We ran r2SCAN+rVV10 on AgAlSe$_{2}$ in P4$_{2}$/m and found that its isochoric molar heat capacity at 50 K is 41.2 J/(mol K), its isochoric molar heat capacity at 100 K is 64.0 J/(mol K), its isochoric molar heat capacity at 200 K is 85.2 J/(mol K), its isochoric molar heat capacity at 298 K is 92.4 J/(mol K), its isochoric molar heat capacity at 600 K is 97.6 J/(mol K) and its isochoric molar heat capacity at 1000 K is 99.2 J/(mol K).
We ran r²SCAN on Zr$_{3}$Fe in C2/m and found that its isochoric molar heat capacity at 50 K is 34.4 J/(mol K), its isochoric molar heat capacity at 100 K is 71.6 J/(mol K), its isochoric molar heat capacity at 200 K is 91.2 J/(mol K), its isochoric molar heat capacity at 298 K is 96.0 J/(mol K), its isochoric molar heat capacity at 600 K is 98.8 J/(mol K) and its isochoric molar heat capacity at 1000 K is 99.6 J/(mol K).
When LiSb2F7 in Pnma is calculated with r2SCAN+rVV10, the isochoric molar heat capacity at 50 K is 54 J/(mol K), the isochoric molar heat capacity at 100 K is 115 J/(mol K), the isochoric molar heat capacity at 200 K is 183 J/(mol K), the isochoric molar heat capacity at 298 K is 212 J/(mol K), the isochoric molar heat capacity at 600 K is 239 J/(mol K) and the isochoric molar heat capacity at 1000 K is 245 J/(mol K).
We ran r2SCAN+U on layered LiCrO$_{2}$ in R-3m and found that its isochoric molar heat capacity at 50 K is 3.2 J/(mol K), its isochoric molar heat capacity at 100 K is 18.0 J/(mol K), its isochoric molar heat capacity at 200 K is 53.2 J/(mol K), its isochoric molar heat capacity at 298 K is 72.8 J/(mol K), its isochoric molar heat capacity at 600 K is 91.6 J/(mol K) and its isochoric molar heat capacity at 1000 K is 96.8 J/(mol K).
We ran r²SCAN on Sr$_{2}$BiAlS$_{5}$ in Cmc2$_{1}$ and found that its isochoric molar heat capacity at 50 K is 64.8 J/(mol K), its isochoric molar heat capacity at 100 K is 133.2 J/(mol K), its isochoric molar heat capacity at 200 K is 188.1 J/(mol K), its isochoric molar heat capacity at 298 K is 206.1 J/(mol K), its isochoric molar heat capacity at 600 K is 219.6 J/(mol K) and its isochoric molar heat capacity at 1000 K is 222.3 J/(mol K).
We ran r2SCAN+U on Sr2Co(BO3)2 in C2/m and found that its isochoric molar heat capacity at 50 K is 31 J/(mol K), its isochoric molar heat capacity at 100 K is 89 J/(mol K), its isochoric molar heat capacity at 200 K is 154 J/(mol K), its isochoric molar heat capacity at 298 K is 189 J/(mol K), its isochoric molar heat capacity at 600 K is 239 J/(mol K) and its isochoric molar heat capacity at 1000 K is 260 J/(mol K).
When Ba$_{3}$LaInSe$_{6}$ in R-3c is calculated with r2SCAN+rVV10, the isochoric molar heat capacity at 50 K is 135 J/(mol K), the isochoric molar heat capacity at 100 K is 221 J/(mol K), the isochoric molar heat capacity at 200 K is 260 J/(mol K), the isochoric molar heat capacity at 298 K is 267 J/(mol K), the isochoric molar heat capacity at 600 K is 273 J/(mol K) and the isochoric molar heat capacity at 1000 K is 274 J/(mol K).
We ran r²SCAN on YTiSbO$_{6}$ in P312 and found that its isochoric molar heat capacity at 50 K is 21.6 J/(mol K), its isochoric molar heat capacity at 100 K is 62.1 J/(mol K), its isochoric molar heat capacity at 200 K is 128.7 J/(mol K), its isochoric molar heat capacity at 298 K is 167.4 J/(mol K), its isochoric molar heat capacity at 600 K is 207.0 J/(mol K) and its isochoric molar heat capacity at 1000 K is 217.8 J/(mol K).
We ran r2SCAN+U+rVV10 on Mn$_{3}$PdO$_{8}$ in R-3m and found that its isochoric molar heat capacity at 50 K is 17 J/(mol K), its isochoric molar heat capacity at 100 K is 53 J/(mol K), its isochoric molar heat capacity at 200 K is 144 J/(mol K), its isochoric molar heat capacity at 298 K is 205 J/(mol K), its isochoric molar heat capacity at 600 K is 270 J/(mol K) and its isochoric molar heat capacity at 1000 K is 288 J/(mol K).
We ran r2SCAN+U on NiAlCrO$_{4}$ in P4$_{1}$22 and found that its isochoric molar heat capacity at 50 K is 6.3 J/(mol K), its isochoric molar heat capacity at 100 K is 32.2 J/(mol K), its isochoric molar heat capacity at 200 K is 88.2 J/(mol K), its isochoric molar heat capacity at 298 K is 121.8 J/(mol K), its isochoric molar heat capacity at 600 K is 158.2 J/(mol K) and its isochoric molar heat capacity at 1000 K is 168.0 J/(mol K).
When LaRu2As2 in I4/mmm is calculated with r²SCAN, the isochoric molar heat capacity at 50 K is 41.0 J/(mol K), the isochoric molar heat capacity at 100 K is 80.0 J/(mol K), the isochoric molar heat capacity at 200 K is 109.5 J/(mol K), the isochoric molar heat capacity at 298 K is 117.0 J/(mol K), the isochoric molar heat capacity at 600 K is 123.0 J/(mol K) and the isochoric molar heat capacity at 1000 K is 124.0 J/(mol K).
In the lab, Y2Cu2O5 (Pna21) shows a heat capacity of 184.3 J/(mol K) (powder, 298.15 K, adiabatic calorimetry). When Y$_{2}$Cu$_{2}$O$_{5}$ in Pna2$_{1}$ is calculated with r²SCAN, the isochoric molar heat capacity at 50 K is 27.9 J/(mol K), the isochoric molar heat capacity at 100 K is 77.4 J/(mol K), the isochoric molar heat capacity at 200 K is 147.6 J/(mol K), the isochoric molar heat capacity at 298 K is 181.8 J/(mol K), the isochoric molar heat capacity at 600 K is 212.4 J/(mol K) and the isochoric molar heat capacity at 1000 K is 219.6 J/(mol K).
When NbOF$_{3}$ in Cmcm is calculated with r2SCAN+rVV10, the isochoric molar heat capacity at 50 K is 20.0 J/(mol K), the isochoric molar heat capacity at 100 K is 49.5 J/(mol K), the isochoric molar heat capacity at 200 K is 83.0 J/(mol K), the isochoric molar heat capacity at 298 K is 99.0 J/(mol K), the isochoric molar heat capacity at 600 K is 116.5 J/(mol K) and the isochoric molar heat capacity at 1000 K is 121.5 J/(mol K).
Measurements on Na2MoO4 (Fd-3m) find a heat capacity of 141.71 J/(mol K) (298 K). We ran r²SCAN on Na$_{2}$MoO$_{4}$ in Fd-3m and found that its isochoric molar heat capacity at 50 K is 23.1 J/(mol K), its isochoric molar heat capacity at 100 K is 67.2 J/(mol K), its isochoric molar heat capacity at 200 K is 114.8 J/(mol K), its isochoric molar heat capacity at 298 K is 135.8 J/(mol K), its isochoric molar heat capacity at 600 K is 161.0 J/(mol K) and its isochoric molar heat capacity at 1000 K is 169.4 J/(mol K).
When LaP$_{5}$ in P2$_{1}$/m is calculated with r²SCAN, the isochoric molar heat capacity at 50 K is 31.2 J/(mol K), the isochoric molar heat capacity at 100 K is 67.2 J/(mol K), the isochoric molar heat capacity at 200 K is 110.4 J/(mol K), the isochoric molar heat capacity at 298 K is 128.4 J/(mol K), the isochoric molar heat capacity at 600 K is 144.0 J/(mol K) and the isochoric molar heat capacity at 1000 K is 147.6 J/(mol K).
We ran r²SCAN on BaSrF$_{4}$ in I4$_{1}$/amd and found that its isochoric molar heat capacity at 50 K is 30.6 J/(mol K), its isochoric molar heat capacity at 100 K is 81.6 J/(mol K), its isochoric molar heat capacity at 200 K is 124.8 J/(mol K), its isochoric molar heat capacity at 298 K is 137.4 J/(mol K), its isochoric molar heat capacity at 600 K is 146.4 J/(mol K) and its isochoric molar heat capacity at 1000 K is 148.8 J/(mol K).
When Mg$_{2}$ScCr$_{3}$Se$_{8}$ in R-3m is calculated with r²SCAN, the isochoric molar heat capacity at 50 K is 88 J/(mol K), the isochoric molar heat capacity at 100 K is 206 J/(mol K), the isochoric molar heat capacity at 200 K is 298 J/(mol K), the isochoric molar heat capacity at 298 K is 325 J/(mol K), the isochoric molar heat capacity at 600 K is 343 J/(mol K) and the isochoric molar heat capacity at 1000 K is 347 J/(mol K).
We ran r2SCAN+U on Cs4Mn2PdF12 in I41/amd and found that its isochoric molar heat capacity at 50 K is 156 J/(mol K), its isochoric molar heat capacity at 100 K is 268 J/(mol K), its isochoric molar heat capacity at 200 K is 372 J/(mol K), its isochoric molar heat capacity at 298 K is 416 J/(mol K), its isochoric molar heat capacity at 600 K is 458 J/(mol K) and its isochoric molar heat capacity at 1000 K is 467 J/(mol K).
When Fe$_{3}$SnGe in R-3m is calculated with r²SCAN, the isochoric molar heat capacity at 50 K is 29.5 J/(mol K), the isochoric molar heat capacity at 100 K is 75.5 J/(mol K), the isochoric molar heat capacity at 200 K is 108.5 J/(mol K), the isochoric molar heat capacity at 298 K is 117.0 J/(mol K), the isochoric molar heat capacity at 600 K is 122.5 J/(mol K) and the isochoric molar heat capacity at 1000 K is 124.0 J/(mol K).
We ran r²SCAN on pyrite-type GeN$_{2}$ in Pa-3 and found that its isochoric molar heat capacity at 50 K is 1.8 J/(mol K), its isochoric molar heat capacity at 100 K is 10.5 J/(mol K), its isochoric molar heat capacity at 200 K is 29.7 J/(mol K), its isochoric molar heat capacity at 298 K is 44.4 J/(mol K), its isochoric molar heat capacity at 600 K is 64.2 J/(mol K) and its isochoric molar heat capacity at 1000 K is 70.5 J/(mol K).
We ran r2SCAN+rVV10 on Cs2LiInCl6 in R-3m and found that its isochoric molar heat capacity at 50 K is 107 J/(mol K), its isochoric molar heat capacity at 100 K is 179 J/(mol K), its isochoric molar heat capacity at 200 K is 225 J/(mol K), its isochoric molar heat capacity at 298 K is 238 J/(mol K), its isochoric molar heat capacity at 600 K is 246 J/(mol K) and its isochoric molar heat capacity at 1000 K is 248 J/(mol K).
We ran r2SCAN+rVV10 on AlGeTe$_{3}$ in P-31m and found that its isochoric molar heat capacity at 50 K is 51.0 J/(mol K), its isochoric molar heat capacity at 100 K is 87.5 J/(mol K), its isochoric molar heat capacity at 200 K is 112.0 J/(mol K), its isochoric molar heat capacity at 298 K is 118.5 J/(mol K), its isochoric molar heat capacity at 600 K is 123.0 J/(mol K) and its isochoric molar heat capacity at 1000 K is 124.0 J/(mol K).
When Mn$_{2}$Ir in Cmcm is calculated with r²SCAN, the isochoric molar heat capacity at 50 K is 17.4 J/(mol K), the isochoric molar heat capacity at 100 K is 44.7 J/(mol K), the isochoric molar heat capacity at 200 K is 64.8 J/(mol K), the isochoric molar heat capacity at 298 K is 69.9 J/(mol K), the isochoric molar heat capacity at 600 K is 73.5 J/(mol K) and the isochoric molar heat capacity at 1000 K is 74.4 J/(mol K).
When C$_{2}$H$_{12}$F$_{6}$N$_{2}$Si in Pnnm is calculated with r2SCAN+rVV10, the isochoric molar heat capacity at 50 K is 60 J/(mol K), the isochoric molar heat capacity at 100 K is 122 J/(mol K), the isochoric molar heat capacity at 200 K is 202 J/(mol K), the isochoric molar heat capacity at 298 K is 253 J/(mol K), the isochoric molar heat capacity at 600 K is 361 J/(mol K) and the isochoric molar heat capacity at 1000 K is 439 J/(mol K).